M-gadolinium orthotantalate, Cl replacing O (4-fold site), 1 in 16
functional: r2SCAN
remark: doubtful: it includes the strain energy of another functional's geometry
substitution energy: 5.5 eV

cubic ordered Cd$_{0.25}$Zn$_{0.75}$S in P-43m
functional: r2SCAN
energy above hull: 18 meV/atom
cohesive energy: 3.08 eV/atom
density: 4.33 g/cm³

K2PbIn2O6 in C2/m
functional: r2SCAN
electron effective mass: 0.41 m_e

tetragonal Cd$_{2}$CoF$_{6}$ in P4$_{2}$/mnm
functional: HSE06
calculated band gap: 3.4 eV

rhombohedral Sr$_{3}$Bi$_{2}$Se$_{6}$ in R-3m
functional: r2SCAN+rVV10
rms displacement at 298 K (Sr, c): 0.101 Å
rms displacement at 298 K (Sr, perpendicular to c): 0.093 Å
rms displacement at 298 K (Bi, c): 0.122 Å
rms displacement at 298 K (Bi, perpendicular to c): 0.114 Å
rms displacement at 298 K (Se, c): 0.105 Å
rms displacement at 298 K (Se, perpendicular to c): 0.099 Å

Si, F migration by the interstitial mechanism, diamond-cubic, charge +1
functional: CCSD(T) embedded in RPA+
remark: At the lowest form or the saddle a carrier is only weakly bound, and spreads over much of the supercell; HSE06's gap at that k-point is only 0.46 eV in one structure, and the RPA is unsure at small gaps; The program warned of gap_may_close; The region's orbitals weren't clearly set apart from the rest in both structures, so the two regions may not be alike; not checked against measurements
migration barrier (in all three dimensions): 1.76 eV

tetragonal AgAl$_{5}$Te$_{8}$ in P-42m, electrons in the conduction band
functional: r2SCAN+SOC
highest power factor over relaxation time (300 K): 14 ×10¹⁰ W/(m K² s)
highest power factor over relaxation time (600 K): 42 ×10¹⁰ W/(m K² s)
highest power factor over relaxation time (900 K): 74 ×10¹⁰ W/(m K² s)

cubic indium(II) telluride in Fm-3m, +1.2% biaxial strain in the (111) plane
functional: PBEsol
calculated band gap: 0.0 eV
experimental value: unstrained InTe (tetragonal TlSe-type, I4/mcm): band gap = 0.4 eV (77 K, scanning tunnelling spectroscopy)